Calculated properties

LDA run on LiCu₂Si (Fm3̄m) finished: atomic volume = 11.2 Å³ per atom [experiment: volume 12.04 Å³/atom (diffraction)]
PBEsol run on Li2HPO4 (Pmn21) finished: atomic volume = 9.9 Å³ per atom
PBEsol run on Al₂PSb (P3m1), (0001) in-plane biaxial strain of -3% finished: atomic volume = 23.5 Å³ per atom
PBE run on rock-salt ScN finished: atomic volume = 11.5 Å³ per atom [experiment: volume 10.94 Å³/atom (diffraction)]
r2SCAN+rVV10 run on ScAl(SH)2S2 (P1) finished: atomic volume = 19.2 Å³ per atom
PBEsol run on InN, uniaxially strained by -1% along [0001] finished: atomic volume = 15.5 Å³ per atom [experiment: unstrained InN (P63mc): volume 15.39 Å³/atom (diffraction)]
r2SCAN+rVV10 run on Ba₂GeI₆ (P31m) finished: atomic volume = 39.0 Å³ per atom
r²SCAN run on NaNi₂As₂ (C2/m) finished: atomic volume = 16.3 Å³ per atom
PET-MAD-S 1.6 (machine-learned potential) run on GaSb, uniaxially strained by +0.75% along [111] finished: atomic volume = 29.0 Å³ per atom
r2SCAN+rVV10 run on Hg3UO6 (R-3) finished: atomic volume = 15.7 Å³ per atom
PBEsol run on GaAs, under 2 GPa finished: atomic volume = 22.1 Å³ per atom [experiment: GaAs (F-43m) at ambient pressure: volume 22.59 Å³/atom (diffraction)]
PBE run on SmThAs₂S₂ (Pmma) finished: atomic volume = 22.2 Å³ per atom
r²SCAN run on ScHf₃Ni₂Si₄ (Cm) finished: atomic volume = 15.6 Å³ per atom
r²SCAN run on Ta3Al5 (P4/mmm) finished: atomic volume = 16.1 Å³ per atom
PBEsol run on columbite TiO₂ finished: atomic volume = 10.2 Å³ per atom [experiment: TiO2 (P42/mnm): volume 10.39 Å³/atom (diffraction)]
LDA run on hcp Re finished: atomic volume = 14.3 Å³ per atom [experiment: volume 14.71 Å³/atom (diffraction)]
r²SCAN run on BaMnS₃ (P6₃/mmc) finished: atomic volume = 22.3 Å³ per atom
PET-OMAD-S (machine-learned potential) run on CrB-type CaSi finished: atomic volume = 23.0 Å³ per atom [experiment: volume 24.22 Å³/atom (diffraction)]
r²SCAN run on NaBaVO₄ (P3m1) finished: atomic volume = 15.3 Å³ per atom
r2SCAN+rVV10 run on Na2H2S3O10F2 (P21212) finished: atomic volume = 13.4 Å³ per atom
r2SCAN+D3 run on IrTeI (F-43m) finished: atomic volume = 29.4 Å³ per atom
r²SCAN run on B2 RuAl (Pm3̄m) finished: atomic volume = 13.3 Å³ per atom [experiment: volume 13.39 Å³/atom (diffraction)]
r²SCAN run on Rb₂LiPS₄ (C2/c) finished: atomic volume = 27.9 Å³ per atom
r²SCAN run on Mg5S3Cl4 (C2/m) finished: atomic volume = 20.5 Å³ per atom